the Bethe-Salpeter equation (on r2SCAN's bands) predicts that TlK₃Cl₄ (No. 221) has a BSE binding energy of the lowest singlet exciton of 0.677 eV, an energy of the first bright exciton relative to the lowest singlet exciton of 0.000 meV, a total oscillator strength per unit volume of the lowest-energy bright exciton of 5.42 per nm³, an oscillator strength of the first bright exciton along its strongest polarization direction of 5.4 per nm³ and an energy of the lowest singlet exciton relative to the lowest triplet of 370.1 meV. DFT (r2SCAN) gives potassium lanthanum tetrafluoride (No. 123) (temperature: 300) a r2SCAN-BTE phonon thermal conductivity at 300 K, maximised over all directions of 6.07 W/(m·K), a κ_lat along the lowest-conductivity axis (T = 300 K, BTE, r²SCAN) of 2.71 W/(m·K), a ratio of maximum to minimum directional lattice thermal conductivity at 300 K from the Boltzmann transport equation with the r2SCAN functional of 2.24, an isotope-pure κ_ph at T = 300 K, averaged over directions (BTE, r2SCAN) of 4.95 W/(m·K), an average phonon broadening relative to mode frequency at 300 K from the BTE with the r2SCAN functional of 3.4 % and a r2SCAN BTE coherent share of κ_lat at 300 K of 5 %. DFT-PBEsol predicts that CsCdH3 (Pm-3m) has a min. optical phonon freq. at Γ (imag. as negative) of 83.57 cm-1. a fit to the RPA's screening (on r2SCAN's bands) predicts that rock-salt CsH (Fm-3m) has a range-separation parameter μ of 1.12 Å⁻¹. DFT-PBEsol predicts that vacancy-ordered double perovskite cesium hexachlorozirconate has a computed smallest direct gap of 3.632 eV. Experiment gives Cs2ZrCl6 (Fm-3m) an optical gap of 4.77 eV (nanostructure, UV-visible absorption onset). anisotropic Eliashberg theory in PBEsol gives ZrHS (P-6m2) a critical temperature within the anisotropic Migdal–Eliashberg formalism of 32.4 K. PBEsol+DMFT at 600 K with a fixed double counting, paramagnetic gives Co₆Fe₂H (No. 139) (double counting: fixed, kelvin: 600) a DMFT gap in the paramagnetic phase of 0.0 eV, a largest long-lived local moment along one axis in paramagnetic DMFT of 2.5 μ_B and a largest DMFT instantaneous local moment m_inst along the spin quantisation axis of 2.72 μ_B. r2SCAN+rVV10 gives ScTe (Fm-3m) a cell volume per atom of 25.1 A^3/atom. As measured, ScTe (P63/mmc) has a volume of 24.71 Å³/atom (293 K, diffraction). hybrid DFT (HSE06) gives tin(IV) sulfide (No. 166) a computed band gap E_g of 1.96 eV. Experimentally, SnS2 (berndtite, P-3m1) has a band gap of 2.1 eV. DFT (r2SCAN) predicts that BeTa₂B₆ (No. 191) has a theoretical density of 9.35 g/cm3, an atomisation energy per atom of 6.72 eV atom⁻¹ and a total DOS at the Fermi energy of 0.18 per eV per atom. vdW-DF-cx gives Ca3S2Br2 (R-3m) a ΔH_f of -2.20 eV atom⁻¹. DFT-PBE predicts that CdZnSe2 (R3m) (on the lattice of MgZnSe2) has a computed smallest direct gap of 0.749 eV. In the lab, unstrained CdZnSe2 (alloy, F-43m) shows a band gap of 2.1 eV (experimental value quoted from Adachi's 2009 compilation). PBEsol with the coupling to phonons predicts that GaCuPt₄Ge (No. 123) has a Sommerfeld constant γ of 4.86 mJ/(mol K²). DFT-PBEsol predicts that K₄H₃Cl (No. 221) has a theoretical density of 1.601 g/cm3, an avg. NN distance r_NN of 2.934 Å, a lattice constant a of 5.868 Å, an avg. distance from Cl to its 6 NNs of 2.934 Å and an avg. distance from H to its 6 NNs of 2.934 Å. rev-vdW-DF2 predicts that Sn₂AlCl₇ (No. 157) has a theoretical density of 2.86 g/cm3. DFT (r2SCAN) gives Pd₂NbTa₂ (No. 139) a theoretical density of 13.27 g/cm3, an atomisation energy per atom of 6.41 eV atom⁻¹ and a total DOS at the Fermi energy of 0.72 per eV per atom.